Calculated properties

- Sr2GaTaO6 (I4/m, tetragonal): r2SCAN+SOC valence spin splitting 0.00 meV, valence spin splitting coefficient α 0.00 eV Å, conduction split off energy 0.36 eV, conduction spin splitting 0.00 meV, conduction spin splitting coefficient α 0.00 eV Å
- Li4SrCu3F12 (Im-3, cubic): r2SCAN energy above hull 0.0 meV/atom, cohesive energy 4.27 eV/atom, density 4.36 g/cm³
- Sc2Fe2RuAl(111) surface (Cmcm, orthorhombic): r2SCAN work function 3.31 eV
- SrCa2Si6 (C2/m, monoclinic): r2SCAN interband ε2 (3 eV) 14, interband ε2 (5 eV) 8.8
- SnSi5C6 (P3m1, trigonal): PBEsol bulk modulus 201 GPa
- PrNiC2 (Amm2, orthorhombic): r2SCAN bulk modulus 150 GPa
- LaNi6Ga4 (P-6m2): r2SCAN states at the Fermi level per eV per atom of its element (La 5d) 0.64, states at the Fermi level per eV per atom of its element (La 4f) 0.065, states at the Fermi level per eV per atom of its element (Ni 3d) 0.66, states at the Fermi level per eV per atom of its element (Ga 4s) 0.059, states at the Fermi level per eV per atom of its element (Ga 4p) 0.38
- BaLa2ZnO5 (I4/mcm, tetragonal), F_O center, site 4c at 0 0 0, in the growth that favours it most: r2SCAN with HSE06 band edges formation energy with Fermi level in mid gap -0.07 eV
- elpasolite K2NaScF6: r2SCAN mean Bader charge (K) 0.91 e, mean Bader charge (Na) 0.90 e, mean Bader charge (Sc) 2.22 e, mean Bader charge (F) -0.82 e
- Sr2ZnO3 (Pnma), N on O's site, site 4c at 0.02 0.25 0.4: r2SCAN with HSE06 band edges emission width at 300 K (hole capture at charge -1) 0.52 eV
- SrEuI4 (P2/m, monoclinic): r2SCAN+rVV10 other spins edge below the valence band top 2.54 eV, other spins edge above the conduction band bottom 0.32 eV
- PaS3 (P21/m): r2SCAN+rVV10 shifted to the HSE06 gap calculated onset above band gap 0.07 eV, onset of direct absorption at 10 per μm 2.08 eV
- CaSc2O4 (C2/m, monoclinic): r2SCAN energy of formation -3.62 eV per atom
- Li2V6O15 (C2/m, monoclinic): HSE06 sizes of the largest moments within atomic spheres (V) 0.51 μB, sizes of the largest moments within atomic spheres (O) 0.10 μB
- Co2FeSnO6 (R3, rhombohedral), at 600 K: r2SCAN+U lattice thermal conductivity within one 100 nm grain (a) 4.2 W/(m K), lattice thermal conductivity within one 100 nm grain (b) 4.2 W/(m K), lattice thermal conductivity within one 100 nm grain (c) 4.6 W/(m K)
- Rb2NiOsO6 (P-3m1): r2SCAN+U mean electron mass 3.10 electron masses
- InTe (P-6m2, hexagonal): HSE06+D3(BJ) calculated band gap 0.98 eV [observed: InTe (I4/mcm): band gap 0.22 eV (polycrystal, optical absorption)]
- MgAu5As (P4/mmm, tetragonal): r2SCAN nearest neighbours (Au–As) 2.73 Å, nearest neighbours (Au–Au) 2.88 Å, nearest neighbours (Mg–Au) 2.88 Å
- RuIn4 (Im-3m, cubic): r2SCAN electrons per atom (filled shells, Ru 4d) 7.5, band centre from the Fermi level (filled shells, Ru 4d) -2.76 eV, electrons per atom (filled shells, In 5s) 1.1, band centre from the Fermi level (filled shells, In 5s) -6.11 eV, electrons per atom (filled shells, In 5p) 1.9, band centre from the Fermi level (filled shells, In 5p) -3.54 eV
- Nb3Sn2S5Se5 (P3m1, trigonal): SOGGA calculated band gap 0.00 eV
- Cs5V2Cl12 (P-1, triclinic): r2SCAN+U+rVV10 nearest neighbours (V–Cl) 2.26 Å, nearest neighbours (Cs–Cl) 3.32 Å
- Cd2GeP4(101) surface (Pnma, orthorhombic), outermost layer 2 Cd, subsurface P: r2SCAN outer atoms move out from slab middle (Cd) -0.97 Å
- K2ZrF6 (C2/c): r2SCAN shifted to the HSE06 gap refractive index at 589 nm (at 21° from c) 1.49, refractive index at 589 nm (along b) 1.51, refractive index at 589 nm (at 20° from a) 1.52 [observed: refractive index 1.465 (monoclinic)]
- β-Zr2N2S (0001)/cubic Ge (111) interface: r2SCAN+rVV10 work of separation 0.82 J/m², shortest distance across 2.02 Å, interface dipole -0.35 eV